compound  space group  system  method  remark  result  measured
1L arsenene on a Rh(100) electrode  -  -  r²SCAN+rVV10  the sheet didn't stay whole  unrelaxed W_sep 2.725 J/m²; interfacial spacing 2.027 Å; contact work function 5.194 eV; ΔE_vac on adding the sheet -0.548 eV  -
YCu2Zn(100) surface  Pnma, No. 62  10.2 Å film  HSE06  -  density of electronic states g(E) within roughly 0.2 eV on either side of the Fermi level 0.326 states/eV per atom  -
Y2RhIrAl  Imm2, No. 44  -  r2SCAN  -  optical reflectivity R at 450 nm 44 %; optical reflectivity R at 550 nm 44 %; optical reflectivity R at 633 nm 51 %; optical reflectivity R at 650 nm 52 %  -
Rb4InSbBr12  P4/mmm, No. 123  -  HSE06  -  computed band-gap energy 1.0 eV  -
Zr6PdGa  Pm-3, No. 200  -  r2SCAN  -  real part of the dielectric function at 633 nm -21; ε2 at 633 nm 27  -
CaTaO2N  Pna21, No. 33  -  r2SCAN  -  shear modulus of elasticity 104 GPa; Young's modulus of elasticity 256 GPa  -
BaZrV2O8  C2/m, No. 12  -  r2SCAN  -  bulk-to-shear modulus ratio 1.86; longitudinal wave velocity 4.69 km s⁻¹; shear-wave speed cs 2.62 km s⁻¹; average sound speed v_avg 2.92 km s⁻¹; Debye temperature (ΘD) 342 K; minimum lattice thermal conductivity κ_min 0.85 W/(m K)  -
Sr3Lu2Ag2O5Se2  I4/mmm, No. 139  -  HSE06  -  computed band-gap energy 2.2 eV  -
LaGeBO5 stillwellite  P31, No. 144  missing Ge atom (V_Ge), in the growth that favours it most  r²SCAN with HSE06 band edges  -  defect formation energy at the valence band maximum (q = +2) 1.95 eV; defect formation energy at the valence band maximum (q = +1) 3.32 eV; defect formation energy at the valence band maximum (q = 0) 5.25 eV; defect formation energy at the valence band maximum (q = -1) 7.54 eV; defect formation energy at the valence band maximum (q = -2) 9.85 eV; defect formation energy at the valence band maximum (q = -3) 12.66 eV  -
Cu2MgSiTeSe3  Cm  (001) surface, ending in half a plane of Cu over 2 Se, from the bulk band edges  HSE06  -  surface ionization energy 5.3 eV  -
Ni5SbTe2  I4/mmm, No. 139  -  r²SCAN+rVV10  -  Te 5s orbital occupancy per atom 1.8; centroid of the occupied Te 5s PDOS (EF = 0) -12.01 eV; Te 5p orbital occupancy per atom 4.3; centroid of the occupied Te 5p PDOS (EF = 0) -3.80 eV  -
NaBaFe2F9  P21/c, No. 14  -  HSE06  -  computed band-gap energy 5.3 eV  -
a-Si0.62Ge0.24B0.14O1.93  -  -  r²SCAN+rVV10  a learned potential made the glass  gravimetric density 2.564 g cm⁻³; Young's modulus of elasticity 54.839 GPa; average cation coordination number 3.877; average bond length d_avg 1.625 Å; ΔEf -2.596 eV per atom  -
Fm-3m NaF(100) on Pm-3m KZnF3(100)  -  -  r²SCAN+rVV10 with HSE06 band edges  -  hole barrier from NaF into KZnF3 -0.957 eV; electron barrier from KZnF3 into NaF 1.50 eV  -
Tb2Al3Ge4  Cmce, No. 64  -  r2SCAN  -  color coordinate L* 83; CIELAB a* 0.00; b* 1; CIELAB chroma C* 1  -
L10 NiFe  P4/mmm, No. 123  -  SevenNet-l3i5 (machine-learned potential)  -  V/N 11 Å³ per atom  volume 11.49 Å³/atom (diffraction)
Pd5Al3  Pbam, No. 55  -  r2SCAN  -  Fermi-level DOS projected onto Pd 4d orbitals (per eV per Pd atom) 0.27; Fermi-level DOS projected onto Al 3p orbitals (per eV per Al atom) 0.36  -
YFe2B2C  I4/mmm, No. 139  -  r2SCAN  -  volume-normalised absorption cross-section of a small spherical particle in water over 400–700 nm 16 μm²/μm³; volume-normalised absorption cross-section of a small spherical particle in water over 700–1350 nm 6.9 μm²/μm³  -
Na2Ti3Cl8  C2/m, No. 12  -  r²SCAN+U  -  width of the fully spin-polarized energy window below the VBM 0.09 eV; spin splitting between the conduction band edges 0.07 eV  -
Be2Cd3SSe4  I-4m2  +3% biaxial strain in the (001) plane  HSE06  -  (001) out-of-plane strain -3.235 %  -
interface between Ag(111) and ZnAl2O4(001)  -  -  r²SCAN+rVV10  this method failed a lab check: a work of adhesion's change between two substrates  W_sep 0.710 J/m²; min(W_sep, 2γ_metal) 0.712 J/m²; wetting angle θ 115 °  -
a-Hf0.37La0.31Al0.25Si0.07O1.72  -  -  r²SCAN+rVV10  a learned potential made the glass; this method failed its lab check; its conductivities tend to be low  κAF(100 K) 0.370 W/(m K); κAF(150 K) 0.509 W/(m K); κAF(200 K) 0.612 W/(m K); κAF(250 K) 0.686 W/(m K); κAF(400 K) 0.805 W/(m K); κAF(500 K) 0.841 W/(m K)  -
stibiocolumbite (NbSbO4)  -  -  r²SCAN shifted to the HSE06 gap  -  refractive index n along [100] at λ = 589 nm 2.43; refractive index nb at 589 nm 2.38; n (E ∥ c, λ = 589 nm) 2.41  refractive index 2.419 (stibiocolumbite, at 589 nm, middle principal value, natural mineral, may contain Ta), refractive index 2.3977 (stibiocolumbite, at 589 nm, least principal value, natural mineral, may contain Ta)
Fe3Zn  Immm, No. 71  -  optPBE-vdW  -  V/N 12 Å³ per atom  -